DFT results

According to r²SCAN+rVV10, triclinic C12H9AuCl3N3 (P-1, No. 2) has an a-axis electron effective mass of 0.45 m₀ and an effective mass of electrons at an angle of 17° to the crystallographic c axis of 34 m₀.
According to r²SCAN+rVV10, Fe3Ge (Fm-3m) (+3% biaxial strain in the (110) plane) has a D(E) averaged from about 0.2 eV below to about 0.2 eV above E_F of 0.681 states/eV per atom, a Fermi velocity averaged over the Fermi surface of 3.889 10⁵ m/s, a DOS spin polarization near E_F of -47.15 % and a largest local spin magnetic moment μ_spin of 2.713 μ_B. When unstrained Fe3Ge (Pm-3m) is measured, the ordered moment is 2.2 μB (for Fe, by magnetisation measurements).
According to r²SCAN, Ra(OH)2·H2O (P21/m) has a ΔE_f of -1.6 eV atom⁻¹.
According to r²SCAN, hexagonal In4 Rh2 Y3 (P-6, No. 174) has a σ_abs/V for a small spherical nanoparticle in water at λ = 400–700 nm of 15 μm²/μm³ and a σ_abs/V for a small spherical nanoparticle in water at λ = 700–1350 nm of 5.9 μm²/μm³.
At the r²SCAN+D3(BJ) level, monoclinic S3 Se1 Sn2 (C2/m, No. 12) shows a density of 4.792 g/cm³, an average nearest-neighbor distance ⟨d_NN⟩ of 2.592 angstrom, a lattice parameter along the a axis of 12.06 angstrom, a b-axis lattice constant of 7.398 angstrom, a c of 8.796 angstrom and a lattice angle β of the conventional cell of 133.2 deg.
According to PET-OMat-S+D3(BJ) (machine-learned potential), rhombohedral Al1 As4 In3 (R3m, No. 160) (+0.8% uniaxial deformation along [11-20]) has a lowest Γ-point phonon frequency excluding acoustic modes (imaginary reported as negative) of 34.08 1/cm.
According to r²SCAN, the VCoSi/InGaAs2(110) interface has an interfacial energy of 1.65 J m⁻².
According to DD-RSH-CAM, an oxygen-site vacancy in monoclinic Bi14 Mo5 O36 (C2, No. 5) (Wyckoff position 4c at (0.12, 0.78, 0.02)) (remark: further charges may be stable) has a (2+/+) defect level above the top of the valence band of 3.21 eV and a (2+/+) defect level below the bottom of the conduction band of 1.10 eV.
According to r²SCAN, Ta6FeRu (I4/mmm) has a bulk resistivity times mean free path along the axis where the product is largest of 24.2 ×10⁻¹⁶ Ω m².
At the r²SCAN+rVV10 level, monoclinic Cl8 Cs1 Ga1 Pu2 (P2/m, No. 10) shows a b-axis hole mass m_h,b of 5.0 m₀ and a hole effective mass at 6° from the c axis of 9.1 m₀.
According to HSEsol, infinite-layer LaNiO2 ((001) plane strained biaxially by -2.4%) has a D(E) averaged from about 0.2 eV below to about 0.2 eV above E_F of 0.081 states/eV per atom, a DOS spin polarization near E_F of 65.56 % and a largest local spin magnetic moment μ_spin of 0.944 μ_B.
At the r²SCAN level, a (107) slab of tetragonal Co1 Fe4 (I4/mmm, No. 139) shows an E_surf of 2.7 J m⁻².